First-principles data

strained cells' levels (r²SCAN, without spin-orbit coupling) run on BeCdSn2P4 (I-4, no. 82) finished: electrons' deformation potential = 2.8 eV
BLYP run on Ni3Ti-type ZrPd3 finished: formation energy = -0.81 eV/atom; vs expt.: formation enthalpy = -337.6 kJ/mol (powder, direct synthesis calorimetry)